| Crystal | Symmetry | Method | Formation energy [eV/atom] | lab value |
|---|---|---|---|---|
| RuGa$_2$ intermetallic | Fddd | optB88-vdW | -0.3 | formation enthalpy -123 kJ/mol (by direct synthesis calorimetry) |